[DFT-r2SCAN] cubic Zr-Hg compound Zr3Hg (Pm-3n, cubic): average volume per atom = 22 A^3/atom [observed: volume 21.48 Å³/atom (diffraction)]
[DFT-r2SCAN] HfFeSi2 (Pnma): average interband contribution to Im(ε) in the 800–2500 nm range = 18
[r²SCAN+rVV10] Mo2N (101) (I41/amd) deposited on B6As (10-11) (R-3m): minimum atom–atom distance between film and substrate = 2.15 Å, interface dipole potential = -1.45 eV
[DFT-r2SCAN] trigonal Sc-Ni-Bi compound Sc3Ni8Bi (P3m1, trigonal): Sc 3d PDOS at E_F (states/eV/Sc atom) = 0.41, Ni 3d PDOS at E_F (states/eV/Ni atom) = 0.62, Bi 6s PDOS at E_F (states/eV/Bi atom) = 0.025, Bi 6p PDOS at E_F (states/eV/Bi atom) = 0.42
[r²SCAN+rVV10] Rb2AgNbS4 (Fddd): gravimetric heat capacity at constant volume (298 K) = 0.368 J/g·K
[DFT-r2SCAN] rhombohedral Sc8C3NS3 (R-3m, rhombohedral): reflectance dip wavelength = 400 nm, dip reflectivity R_dip = 28 %
[r²SCAN+U+rVV10] TlSnVCl6 (P312): average electron effective mass = 3.80 m_e
[DFT-r2SCAN] Sr6Zn5In (Cmmm): Re ε_r at 633 nm wavelength = -7.9, imaginary part of the dielectric function at 633 nm = 13
[DFT-r2SCAN] chalcopyrite MgGeAs2, neutral germanium vacancy, Ge-rich chemical potentials (remark: ends as As on Ge's site beside a vacancy of As): Δμ_tot = 0.0 μB
[DFT-r2SCAN] tetragonal YMnC (yttrium manganese carbide) (P42/nnm, tetragonal): ρ_calc = 5.20 g/cm3, E_compound − E_competing phases = 11 meV per atom, cohesive energy (E_coh) = 5.32 eV/atom, N(E_F) = 0.54 per eV per atom
[DFT-r2SCAN] monoclinic CdGeAsSb (Cc, monoclinic), +2% (100) biaxial strain: lowest zone-centre optic mode frequency (negative when imaginary) = 42.97 1/cm
[r²SCAN+rVV10] C8H15B9O2Ru (P21): electron effective mass at 2° from the c axis = 1.9 m_e, b-axis electron effective mass = 4.8 m_e, electron eff. mass (2° off the (100) normal) = 9.4 m_e
[rVV10] monoclinic NbSn2PtS8 (niobium tin platinum sulfide) (P2/m, monoclinic) (remark: without LO-TO splitting): highest-frequency Γ mode without LO–TO splitting = 318 1/cm
[r²SCAN shifted to the HSE06 gap + SOC] orthorhombic CsK2I3 (cesium potassium iodide) (Immm, orthorhombic): optical absorption edge at 1 μm⁻¹ (direct transitions only) = 4.64 eV, calculated excess of the optical onset over the energy gap = 0.03 eV, optical absorption edge at 10 μm⁻¹ (direct transitions only) = 5.46 eV, direct absorption coefficient at 589 nm = 0.00 per μm, ideal solar conversion efficiency of a 0.5 micron thick PV cell without phonon-assisted absorption = 0.0 %
[sX-LDA] triclinic Cd4ZnS4Se (P1, triclinic), -1.5% [010] uniaxial strain, lateral dimensions fixed: calculated minimum direct energy gap = 1.768 eV
[DFT-PBEsol] monoclinic ZnMg3Si2O8 (Cm, monoclinic), +1% uniaxial strain parallel to [001] (remark: without LO-TO splitting): highest-frequency Γ mode without LO–TO splitting = 843 1/cm